1. PtTe2 in Fd-3m: PET-OMAD-S (machine-learned potential) average volume per atom 27.5 Å³/atom; vs experimental value: PtTe2 (P-3m1): volume 24.43 Å³/atom (diffraction)
2. bixbyite In2O3 in Ia-3, Sn(In)–V(In): PBE0 E_bind (positive = bound) for (Sn(In)-V(In)) (q = -2) formed from Sn(In) (q = +1) + V(In) (q = -3) 1.21 eV
3. AgLiMnAsTe4 in I-4: BEEF-vdW density of states N(E) averaged over approximately E_F ± 0.2 eV 0.232 states/eV per atom, spin polarization around the Fermi energy 26.17 %, highest spin magnetic moment among all atomic sites 4.023 μ_B
4. Ba3Al2Bi4 in C2/c: r2SCAN+rVV10 m_e*[001] 0.28 mₑ, electron effective mass along [010] 0.35 mₑ, effective electron mass along a* 2.5 mₑ
5. Ca2FeTa2O8 in C2/c: r2SCAN+U magnetic moment at the Fe site 3.42 μ_B
6. Rb6O in P6_3/m: r2SCAN Rb 4p orbital occupancy per atom 6.0, barycentre of the filled part of the Rb 4p band referenced to the Fermi energy -13.20 eV, O 2p orbital occupancy per atom 5.4, barycentre of the filled part of the O 2p band referenced to the Fermi energy -1.87 eV
7. NbCrN in P4/nmm, +3% shear strain between [100] and [001]: PBEsol density of states N(E) averaged over approximately E_F ± 0.2 eV 0.378 states/eV per atom, strain energy per atom 3.935 meV/atom, shear stress σ_s 3.820 GPa
8. C12H18Mn3N4O18 in P-1: r2SCAN+U+rVV10 shifted to the HSE06 gap calculated excess of the optical onset over the energy gap 0.14 eV, energy at which direct absorption first reaches 10 per micrometre 3.90 eV, direct absorption coefficient at 589 nm 0.00 per μm, ideal solar conversion efficiency of a 0.5 micron thick PV cell without phonon-assisted absorption 3.9 %
9. Ag2ZnSnS4 in I-42m: WC (remark: without LO-TO splitting) maximum zone-center phonon frequency (no LO-TO splitting) 332 1/cm
10. YAgSe2 in P2_12_12_1, Ag(i), in the growth that favours it most: r2SCAN with HSE06 band edges defect formation energy at the valence band maximum (q = +1) -0.35 eV, defect formation energy at the valence band maximum (q = 0) 1.65 eV, defect formation energy at the valence band maximum (q = -1) 3.83 eV
11. Sb2S2Se in R-3m: optPBE-vdW (remark: without LO-TO splitting) maximum zone-center phonon frequency (no LO-TO splitting) 265 1/cm
12. RbTiNbO5 in Pnma: r2SCAN absolute value of the nuclear quadrupole coupling constant of titanium 5.55 MHz, max. NQR freq. (Ti) 1.07 MHz, electric field gradient (EFG) V_zz at niobium nuclei -4.17 ×10²¹ V/m², EFG asymmetry (Nb) 0.65, absolute value of the nuclear quadrupole coupling constant of niobium 32.3 MHz, max. NQR freq. (Nb) 5.19 MHz